Simulation summary

We ran r2SCAN meta-GGA on PtCuAg (#156) and found that its electric field gradient Vzz at Cu is -2.11 ×10²¹ V/m², its Cu quadrupolar asymmetry parameter ηQ is 0.00, its absolute value of the nuclear quadrupole coupling constant of copper is 11.2 MHz, its highest zero-field quadrupole resonance frequency of the Cu nuclei is 5.60 MHz, its electric field gradient Vzz at Ag is -2.43 ×10²¹ V/m² and its Ag quadrupolar asymmetry parameter ηQ is 0.00.
When SrMnWO6 (#149) is calculated with r²SCAN+U, the formation energy per atom is -2.46 eV atom⁻¹.
When a Lu/Ga2AsSb(001) Schottky junction is calculated with r2SCAN meta-GGA, the interfacial energy γ is -2.91 J/m2.
When amorphous Si41Al30La29 oxynitride with 32% N is calculated with r²SCAN+rVV10 (remark: a learned potential made the glass), the mass density is 4.136 g/cm3, the modulus of elasticity in tension is 106 GPa, the average cation CN is 4.86, the average bond length d_avg is 2.067 Å and the formation energy is -2.66 eV atom⁻¹.
We ran TPSS on Ba2CaWO6 (C2/m) (+2% uniaxial strain along [001]) and found that its computed minimum direct energy gap is 2.932 eV. When unstrained Ba2CaWO6 (I4/m) is measured, the band gap is 3.6 eV (powder, diffuse reflectance).
We ran HSE06 hybrid DFT on Ba2Mg2Sb3 (#12) (+1% uniaxial strain along [001]) and found that its computed E_gap is 0.75 eV.
When conduction electrons in Sr3ZnPtO6 (#167) is calculated with r²SCAN+SOC (remark: The electrons are so heavy that they may hop rather than move in bands, which the calculation assumes), the largest ratio of power factor to scattering time at 300 K is 15 ×10¹⁰ W/(m K² s), the largest ratio of power factor to scattering time at 600 K is 19 ×10¹⁰ W/(m K² s) and the largest ratio of power factor to scattering time at 900 K is 18 ×10¹⁰ W/(m K² s).
We ran r2SCAN meta-GGA on YNiPt (#189) and found that its plasma frequency is 2.95 eV, its Fermi velocity vF (rms) is 3.47 ×10⁵ m/s, its figure of merit ρ0λ is 21.8 ×10⁻¹⁶ Ω m², its plasma frequency along the direction where it is lowest is 2.42 eV, its maximum plasma frequency is 3.80 eV and its ρλ along the most favorable axis is 14.7 ×10⁻¹⁶ Ω m².
When Pnma GeS(100) on R-3m RbNdS2(0001) is calculated with r²SCAN+rVV10 with HSE06 band edges (remark: 4f levels left out), the VBO (GeS − RbNdS2) is -1.00 eV and the CBO (GeS − RbNdS2) is -2.38 eV.
We ran r2SCAN meta-GGA on ScZrNi2Sb2 (#122) and found that its Bader volume averaged over Sc sites is 11.4 Å³, its Bader volume averaged over Zr sites is 14.9 Å³, its Bader volume averaged over Ni sites is 15.9 Å³ and its Bader volume averaged over Sb sites is 27.5 Å³.
We ran HSE06 hybrid DFT on CaIrSn (P4/nmm) (remark: without LO-TO splitting) and found that its highest phonon wavenumber at q = 0 (without LO–TO splitting) is 208 cm-1.
When LaYGaZn (#216) is calculated with OFR2, the formation energy per atom is -0.48 eV atom⁻¹.
We ran GGA-PBEsol on YSc2In2N5 (#8) (+4.5% biaxial strain in the (001) plane, other dimensions held) (remark: doubtful) and found that its mean high-frequency relative permittivity is 10.21 and its mean long-wavelength refractive index is 3.195.
We ran r²SCAN+SOC on LaMn2GeP (#107) and found that its magnetic anisotropy constant K is 0.98 MJ/m³ and its E_MAE is 0.29 meV per magnetic atom.
We ran r²SCAN+rVV10 with HSE06 band edges on the 1T-TaS2/ML MoS2 junction (remark: this method failed a lab check: a barrier's change between two contacts, against spectra) and found that its n-type Schottky barrier height is 1.06 eV and its p-type Schottky barrier height is 1.02 eV.
We ran r2SCAN meta-GGA on Sr2YZn6 (#191) and found that its Bader volume averaged over Sr sites is 19.4 Å³, its Bader volume averaged over Y sites is 18.4 Å³ and its Bader volume averaged over Zn sites is 24.9 Å³.